{"formula": "LaPd₂Pt", "sg": "P4/mmm", "xc": "DFT (r2SCAN)", "small-sphere absorption in water over the 400–700 nm range [μm²/μm³]": 9.7, "small-sphere absorption in water over the 700–1350 nm range [μm²/μm³]": 5.1}
{"formula": "Ca₃Mg₂Au₃", "sg": "P6₃/mcm", "xc": "DFT (r2SCAN)", "N(EF) including spin-orbit coupling [per eV per atom]": 0.51}
{"formula": "LaThCo4", "sg": "R3m", "xc": "DFT (r2SCAN)", "formation energy from the elements [eV/atom]": 0.0}
{"formula": "Hg3SeS2", "sg": "Cmc21", "case": "holes", "xc": "r²SCAN + spin-orbit coupling", "remark": "The undoped crystal's own electrons and holes change the coefficient by 10 μV/K or more up to 10¹⁹ per cm³ at 300 K, up to 10²⁰ at 600 K and up to 10²⁰ at 900 K, and the second set's often at heavier doping and lower temperature too. Those values, of which some even have their sign reversed, hang on the gap, and on giving electrons and holes the same relaxation time. r2SCAN can close a real gap. HSE06 gives these bands a gap of 0.23 eV", "max. power factor/τ (Seebeck magnitude ≥ 100 μV/K, T = 300 K) [×10¹⁰ W/(m K² s)]": 7.4}
{"formula": "CsTeSe₃", "sg": "P2₁/c", "xc": "DFT (r2SCAN)", "electronic dielectric permittivity εel (r2SCAN meta-GGA)": 8.44}
{"formula": "FeAsSe", "sg": "P21/c", "measured": "band gap 0.6 eV (Arrhenius slope of resistivity)", "xc": "hybrid DFT (HSE06)", "calculated band gap [eV]": 1.7}
{"formula": "Sc₆IrSn₂", "sg": "P-62m", "xc": "DFT (r2SCAN)", "total spin magnetization with SOC [μB per formula unit]": 2.42}
{"formula": "FeTiTe₃", "sg": "P2₁/m", "xc": "r²SCAN+rVV10", "bulk-to-shear modulus ratio": 1.66, "longitudinal wave speed cL [km/s]": 2.74, "transverse sound velocity [km/s]": 1.58, "mean sound speed [km/s]": 1.76, "Debye temperature θD [K]": 174, "minimum phonon thermal conductivity [W/(m·K)]": 0.36}
{"formula": "Sr2Mn2OSe2F2", "sg": "I4/mmm", "xc": "DFT (r2SCAN)", "per-atom electron population of the occupied Mn(3d) states": 5.3, "manganese 3d band centre (filled states only, valence band top at zero) [eV]": -3.17, "per-atom electron population of the occupied O(2p) states": 5.2, "oxygen 2p band centre (filled states only, valence band top at zero) [eV]": -4.80, "per-atom electron population of the occupied Se(4p) states": 5.2, "selenium 4p band centre (filled states only, valence band top at zero) [eV]": -3.00}
{"formula": "Ba₄PdAg", "sg": "C2/c", "xc": "r²SCAN+rVV10", "unscreened plasma frequency [eV]": 2.30, "RMS Fermi velocity [×10⁵ m/s]": 3.44, "ρ·λ [×10⁻¹⁶ Ω m²]": 33.9, "minimum unscreened plasma frequency [eV]": 2.19, "largest principal plasma frequency [eV]": 2.42, "electrical resistivity times electron mean free path (ρ·λ) for transport along the best axis [×10⁻¹⁶ Ω m²]": 31.1}
{"formula": "TlAcTe₂", "sg": "R-3m", "xc": "r²SCAN+rVV10", "electron band mass [mₑ]": 0.57}
{"formula": "AgCoF₅", "sg": "C2/c", "xc": "hybrid DFT (HSE06)", "calculated band gap [eV]": 2.8}
{"formula": "PdSi/Si (100) interface, with Ag segregation", "xc": "DFT (r2SCAN)", "γ_int [J m⁻²]": 1.09}
{"formula": "MnFeN₂", "sg": "I-42d", "xc": "DFT (r2SCAN)", "mean atomic volume [Å³ per atom]": 11}
{"formula": "Hf₂Si (101) (I4/mcm) on a GaN (10-10) (P6₃mc) substrate", "xc": "r²SCAN+rVV10", "minimum atom–atom distance between film and substrate [angstrom]": 2.09, "dipole-induced potential shift at the interface [eV]": -0.52}
{"formula": "Cu2ZnSiSe2.5S1.5", "sg": "Pmn21", "case": "random alloy", "xc": "hybrid DFT (HSE06)", "calculated band gap [eV]": 2.0}
{"formula": "TbPd₂Cu₃", "sg": "P6/mmm", "xc": "r²SCAN with the coupling to phonons", "Sommerfeld coefficient γ (r2SCAN, SOC-corrected where applicable) [mJ/(mol K²)]": 5.20}
{"formula": "Ba₈Bi₅At", "sg": "I-4", "xc": "r²SCAN+rVV10", "At-site Vzz [×10²¹ V/m²]": 5.67, "asymmetry parameter of the electric field gradient at At": 0.00}
{"formula": "MnTa₂O₆", "sg": "P4₂/mnm", "case": "at 300 K", "xc": "r²SCAN+U", "lattice thermal conductivity along the a axis [W/(m·K)]": 6.9, "lattice thermal conductivity along [010] [W/(m·K)]": 6.9, "κ_lat (c axis) [W/(m·K)]": 5.7}
{"formula": "Mg7Si4O14(OH)2", "sg": "C2", "measured": "Mg7Si4O14(OH)2 (Pmma): volume 9.28 Å³/atom (diffraction)", "xc": "revPBE+D3", "mean atomic volume [Å³ per atom]": 9}
{"formula": "Heusler FeCo2In", "sg": "Fm-3m", "xc": "hybrid DFT (HSE06)", "C44 [GPa]": 90.30, "highest spin magnetic moment among all atomic sites [Bohr magnetons]": 3.375, "Poisson's ratio νH in the Hill approximation": 0.241, "aggregate compressional wave velocity VP [km/s]": 4.908, "speed of sound (shear waves, polycrystal) [km/s]": 2.868, "elastic Debye temperature θD [K]": 390.0}
{"formula": "CaIn₂Te₄", "sg": "I422", "case": "-3% biaxial strain in the (001) plane", "xc": "hybrid DFT (HSE06)", "calculated minimum direct energy gap [eV]": 1.637, "hole effective mass (harmonic mean over directions) [mₑ]": 0.416, "E_strained − E_unstrained [meV atom⁻¹]": 11.10, "mean in-plane stress (negative in compression) [GPa]": -1.812}
{"formula": "Sc₃PtGa₃Ge₂", "sg": "P-62m", "xc": "DFT (r2SCAN)", "bulk modulus K [GPa]": 106}
{"formula": "senarmontite (Sb₂O₃)", "measured": "band gap 4.2 eV (senarmontite); Sb2O3 (Pccn): band gap 3.32 eV (powder, UV-Vis diffuse reflectance)", "xc": "r²SCAN+rVV10", "calculated minimum direct band gap [eV]": 3.63, "calculated energy gap including spin-orbit interaction [eV]": 3.31}
{"formula": "C22H16N2O14", "sg": "P-1", "xc": "hybrid DFT (HSE06)", "calculated band gap [eV]": 3.9}
{"formula": "La₂Fe₉Al", "sg": "Cmmm", "xc": "DFT (r2SCAN)", "shear modulus [GPa]": 40.4, "Young's modulus E [GPa]": 106, "Poisson ratio (ν)": 0.31, "crystallographic density Dx [g/cc]": 7.01, "B [GPa]": 89.6, "A^U": 1.3}
{"formula": "2H-MoTe₂", "case": "V_Te defect", "xc": "hybrid DFT (HSE06)", "zero-phonon line energy E_ZPL for capture of a hole by the defect with charge -1 [eV]": 0.63, "Franck–Condon shift for hole capture at charge -1 [eV]": 0.10, "mean phonon energy ħω for hole capture at q = -1 [meV]": 18, "Huang–Rhys factor S (lower bound, hole capture, q = -1)": 5.5, "classical hole capture barrier from the configuration coordinate diagram (initial charge -1) [eV]": 0.75, "emission peak energy for radiative hole capture in charge state -1 [eV]": 0.54}
{"formula": "Pd5SnSe2", "sg": "I4/mmm", "xc": "r²SCAN+rVV10", "bulk modulus K [GPa]": 62}
{"formula": "Sc₄Li₃Zn", "sg": "P4/mmm", "xc": "DFT (r2SCAN)", "formation energy from the elements [eV/atom]": 0.1}
{"formula": "Fe₄CoPtSi₂", "sg": "P-4m2", "xc": "DFT (r2SCAN)", "small-sphere absorption in water over the 400–700 nm range [μm²/μm³]": 17, "small-sphere absorption in water over the 700–1350 nm range [μm²/μm³]": 5.3}
{"formula": "Tl₂BaZnF₆", "sg": "R-3", "xc": "hybrid DFT (HSE06)", "calculated minimum direct band gap [eV]": 5.40, "calculated energy gap including spin-orbit interaction [eV]": 5.14, "calculated minimum direct band gap with spin-orbit coupling [eV]": 5.23}
{"formula": "TbInO₃", "sg": "P6₃cm", "xc": "DFT (r2SCAN)", "shear modulus [GPa]": 64.4, "Young's modulus E [GPa]": 170, "Poisson ratio (ν)": 0.32, "crystallographic density Dx [g/cc]": 7.57, "B [GPa]": 160, "A^U": 0.09}